{"compound": "hollandite-type KCr₄O₈(001) surface", "system": "terminated by KCr₄O₈ over KCr₄O₈", "method": "r2SCAN", "surface energy [J/m²]": 1.3}
{"compound": "Cu₃TiO₄", "space_group": "No. 12", "method": "r2SCAN", "bulk modulus [GPa]": 108}
{"compound": "WNi₂", "space_group": "No. 139", "system": "at the lattice parameters of NbNi₂", "method": "r2SCAN", "mean distance to the nearest neighbour [Å]": 2.562, "mean distance from the W site to its 10 nearest neighbours [Å]": 2.595}
{"compound": "CaSn₂P₂", "space_group": "No. 166", "method": "r2SCAN", "density [g/cm³]": 4.58, "energy above competing phases [meV/atom]": -17, "cohesive energy [eV/atom]": 3.67, "states at Fermi level [per eV per atom]": 0.07}
{"compound": "MgO", "space_group": "Fm-3m", "system": "N on O's site next to a vacancy of O", "method": "r2SCAN", "binding energy (positive if they attract) (N_O(0) + v_O(+2) → N_O–v_O(+2)) [eV]": 0.29, "binding energy (positive if they attract) (N_O(-1) + v_O(+2) → N_O–v_O(+1)) [eV]": 1.25, "binding energy (positive if they attract) (N_O(-1) + v_O(+1) → N_O–v_O(0)) [eV]": 0.63, "binding energy (positive if they attract) (N_O(-1) + v_O(0) → N_O–v_O(-1)) [eV]": 0.06}
{"compound": "C₁₆H₄F₆P₂S₂", "space_group": "No. 2", "method": "SevenNet-0+D3(BJ) (machine-learned potential)", "volume [Å³ per atom]": 12}
{"compound": "NaErO2", "space_group": "R-3m", "system": "at 600 K", "method": "r2SCAN", "lattice thermal conductivity within one 100 nm grain (a) [W/(m K)]": 4.7, "lattice thermal conductivity within one 100 nm grain (b) [W/(m K)]": 4.7, "lattice thermal conductivity within one 100 nm grain (c) [W/(m K)]": 1.6}
{"compound": "LaCoC2", "space_group": "P41", "method": "r2SCAN", "mean Bader charge (La) [e]": 1.68, "mean Bader charge (Co) [e]": 0.15, "mean Bader charge (C) [e]": -0.91}
{"compound": "Ba3ZnW2O9", "space_group": "C2", "method": "r²SCAN+U", "field gradient Vzz (Zn) [×10²¹ V/m²]": 0.77, "field gradient's asymmetry (Zn)": 0.47, "quadrupole coupling size (Zn) [MHz]": 2.28, "highest NQR line (Zn) [MHz]": 0.656, "field gradient Vzz (W) [×10²¹ V/m²]": -7.39, "field gradient's asymmetry (W)": 0.51}
{"compound": "Cu2GaTe2S", "space_group": "Cc", "method": "r2SCAN", "volume [Å³ per atom]": 23}
{"compound": "Rh2CuBi", "space_group": "Fm-3m", "method": "r2SCAN", "nearest neighbours (Rh–Bi) [Å]": 2.73, "nearest neighbours (Rh–Cu) [Å]": 2.73}
{"compound": "Ca2MgBiSb", "space_group": "Cmc21", "system": "holes", "method": "HSE06+SOC", "highest power factor over relaxation time (300 K) [×10¹⁰ W/(m K² s)]": 2.1, "highest power factor over relaxation time (600 K) [×10¹⁰ W/(m K² s)]": 7.6, "highest power factor over relaxation time (900 K) [×10¹⁰ W/(m K² s)]": 15}
{"compound": "DyRh₃Si₂", "space_group": "No. 191", "method": "r²SCAN+SOC", "remark": "The undoped crystal's own electrons and holes change the coefficient by 10 μV/K or more up to 10²¹ per cm³ at 300 K, up to 10²¹ at 600 K and up to 10²¹ at 900 K, and the second set's often at heavier doping and lower temperature too. Those values, of which some even have their sign reversed, hang on the overlap, and on giving electrons and holes the same relaxation time", "undoped Seebeck coefficient (300 K) [μV/K]": -3, "undoped Seebeck coefficient (600 K) [μV/K]": -5, "undoped Seebeck coefficient (900 K) [μV/K]": -6}
{"compound": "Y3VO6", "space_group": "R-3", "method": "spin-polarised G0W0@HSE06 (with r²SCAN+U's spin-orbit coupling added)", "splitting of the conduction edge between the spins by G0W0 from HSE06 with spin-orbit coupling [eV]": 0.92, "band gap by G0W0 from HSE06 with spin-orbit coupling [eV]": 3.75, "margin from the conduction edge up to the lowest empty d level by G0W0 from HSE06 with spin-orbit coupling [eV]": 0.00}
{"compound": "CoPS", "space_group": "No. 29", "method": "r2SCAN", "electron effective mass [electron masses]": 2.40}
{"compound": "SrCa2Au2", "space_group": "Cmc21", "method": "r2SCAN", "unscreened plasma energy of free electrons [eV]": 2.85, "least unscreened plasma energy over polarisations [eV]": 2.74, "plasmonic quality −ε1/ε2 at 633 nm": 1.1, "sunlight absorbed by an opaque piece [%]": 34, "daylight through a 10 nm film [%]": 49}
{"compound": "PbO₂", "space_group": "No. 62", "method": "r²SCAN+rVV10", "magnetic moment [μB per atom]": 0.0}
{"compound": "TiV2", "space_group": "P63/mmc", "method": "r²SCAN+SOC", "orbital moments (spins along a, Ti) [μB]": -0.005}
{"compound": "NiMn₃O₈", "space_group": "No. 166", "method": "r²SCAN+U", "energy above hull [meV/atom]": 122, "density [g/cm³]": 4.54}
{"compound": "C12H13ClO", "space_group": "Cc", "method": "r²SCAN+rVV10", "field gradient Vzz (O) [×10²¹ V/m²]": 16.5, "field gradient's asymmetry (O)": 0.67, "quadrupole coupling size (O) [MHz]": 10.2, "highest NQR line (O) [MHz]": 2.85, "field gradient Vzz (Cl) [×10²¹ V/m²]": 34.8, "field gradient's asymmetry (Cl)": 0.12}
{"compound": "3R-MoSeS", "space_group": "No. 160", "method": "HSE06", "computed least direct gap [eV]": 2.02, "computed band gap with spin-orbit coupling [eV]": 1.35, "measured": "MoSeS (P3m1): optical gap 1.68 eV (film, 1 layer, photoluminescence)"}
{"compound": "Pd(NO3)2", "space_group": "P21/c", "system": "Gd on Pd's site", "method": "r²SCAN+rVV10 with HSE06 band edges", "zero phonon line (hole capture at charge 0) [eV]": 1.92}
{"compound": "La₂RuGe", "space_group": "No. 11", "method": "r2SCAN", "absorption of a small sphere in water (400 to 700 nm) [μm²/μm³]": 14, "absorption of a small sphere in water (700 to 1350 nm) [μm²/μm³]": 5.5}
{"compound": "Mn₄InAlC₂", "space_group": "No. 187", "method": "r2SCAN", "magnetic moment [μB per atom]": 0.0}